## beta-SnS (space group Cmcm, orthorhombic)
optB86b-vdW results
volume: 23.9 Å³/atom
observed: SnS (Pnma): volume = 24.31 Å³/atom (diffraction)

## frankdicksonite (BaF2)
DFT (LDA) results
volume: 18.4 Å³/atom
observed: volume = 19.86 Å³/atom (diffraction)

## CuAu-I-type Ga2AsSb
DFT-PBE results
volume: 26.9 Å³/atom

## Cs2CaSc2S5 (space group R3m, rhombohedral)
r2SCAN+rVV10 results
volume: 25.3 Å³/atom

## CsHgSO4 (space group C2/m, monoclinic)
r2SCAN+rVV10 results
volume: 17.5 Å³/atom

## RbInSe2 (space group R-3m)
PET-OMAD-S (machine-learned potential) results
volume: 28.2 Å³/atom
observed: RbInSe2 (C2/c): volume = 32.77 Å³/atom (diffraction)

## wurtzite GaN
MACE-MPA-0 (machine-learned potential) results
volume: 11.7 Å³/atom
observed: volume = 11.52 Å³/atom (diffraction)

## ZnMnTe2 (space group P-4m2)
DFT-r2SCAN results
volume: 29.9 Å³/atom

## K2HI (space group P4/mmm, tetragonal)
PET-OMAD-S (machine-learned potential) results
volume: 36.8 Å³/atom

## CaAc2HfS6 (space group P2_1/c, monoclinic)
DFT-r2SCAN results
volume: 25.4 Å³/atom

## WMoC2 (space group Imm2, orthorhombic)
DFT-PBE results
volume: 10.4 Å³/atom

## BaBe2Sb2 (space group P-3m1, trigonal)
DFT-r2SCAN results
volume: 25.5 Å³/atom

## Sc3BPb (space group Pm-3m)
DFT (LDA) results
volume: 19.2 Å³/atom
observed: volume = 19.75 Å³/atom (diffraction)

## SrGaGeH (space group P3m1, trigonal), +1% biaxial strain in the (0001) plane
PET-MAD-S 1.6 (machine-learned potential) results
volume: 19.4 Å³/atom

## RbCaRhH6 (space group F-43m)
DFT-r2SCAN results
volume: 13.8 Å³/atom

## K3Cu2Mn2F12 (space group C2/m, monoclinic)
DFT-r2SCAN results
volume: 13.7 Å³/atom

## ZrW3Al2C2 (space group P3m1, trigonal)
PET-OMat-S (machine-learned potential) results
volume: 14.3 Å³/atom

## PmAu5Zn (space group P4/nmm, tetragonal)
DFT-r2SCAN results
volume: 19.1 Å³/atom

## hexagonal CdTe (space group P6_3mc, hexagonal)
SevenNet-0 (machine-learned potential) results
volume: 36.4 Å³/atom
observed: CdTe (F-43m): volume = 34.01 Å³/atom (diffraction)

## NaPdH (space group P4/mmm, tetragonal)
DFT-r2SCAN results
volume: 13.8 Å³/atom

## KYS2 (space group R-3m, rhombohedral)
DFT (LDA) results
volume: 24.1 Å³/atom
observed: volume = 25.54 Å³/atom (293 K, diffraction)

## wurtzite InN (space group P6_3mc, hexagonal), +1.5% biaxial strain in the (0001) plane
GFN1-xTB (tight binding) results
volume: 17.7 Å³/atom
observed: unstrained InN (P63mc): volume = 15.39 Å³/atom (diffraction)

## BaMgBi2 (space group I4/mmm)
r2SCAN+rVV10 results
volume: 34.0 Å³/atom

## K2AgMnCl6 (space group P2_1/c, monoclinic)
DFT-PBE results
volume: 26.8 Å³/atom

## Rb2MgH2F2 (space group I4/mmm, tetragonal)
DFT-r2SCAN results
volume: 16.5 Å³/atom

## Nb2Sn5 (space group P4/mbm, tetragonal)
r2SCAN+rVV10 results
volume: 22.3 Å³/atom

## MnPd2F6 (space group P21/c)
r2SCAN+U results
volume: 13.7 Å³/atom

## NaInTe2 (space group I4/mcm, tetragonal)
DFT-r2SCAN results
volume: 31.8 Å³/atom
observed: volume = 31.53 Å³/atom (diffraction)

## Ba2Ag(PO4)2 (space group C2/m)
DFT-HSE06 results
volume: 16.7 Å³/atom

## ZrVSi4 (space group F222, orthorhombic)
PET-OMat-S (machine-learned potential) results
volume: 14.8 Å³/atom

## SrICl (space group Pnma, orthorhombic)
DFT-r2SCAN results
volume: 31.3 Å³/atom

## K2CaGe2Te2O12 (space group P-3)
HSE06+D3 results
volume: 13.3 Å³/atom